DFT results

Q: What does PBEsol give for Gd2Mg3Ni2 [Cmmm, No. 65]?
A: The Drude plasma frequency for carriers of each spin separately is 2.6 eV, the DOS at E_F per spin channel is 0.30 per eV per atom, the electron-phonon coupling strength for carriers of either spin is 0.33 and the transport e-ph coupling strength for each spin direction is 0.31.

Q: What does r2SCAN give for Ca2N [R-3m, No. 166]?
A: The unscreened plasma frequency is 2.8 eV, the root-mean-square Fermi velocity is 0.53 ×10⁶ m/s, the DOS at E_F summed over both spin channels is 0.26 per eV per atom, the EPC constant λ is 0.10, the transport e-ph coupling strength (λ_tr) is 0.07 and the λ_tr-weighted median phonon energy is 27 meV.
Experiment gives it a plasma energy of 2.78 eV (Drude-Lorentz fit to reflectivity).

Task: estimate the PBEsol+SOC result for Lu4Ir7Ge6 [Im-3m, No. 229].
Answer: unscreened plasma frequency 2.5 eV, root-mean-square Fermi velocity 0.33 ×10⁶ m/s, DOS at E_F summed over both spin channels 0.37 per eV per atom, EPC constant λ 0.25, transport e-ph coupling strength (λ_tr) 0.28 and λ_tr-weighted median phonon energy 16 meV

Q: What does r2SCAN give for Li2IrSi3 [P6_3/mmc, No. 194]?
A: The plasma frequency along the a axis is 4.0 eV and the ω_p (E ∥ c) is 4.7 eV.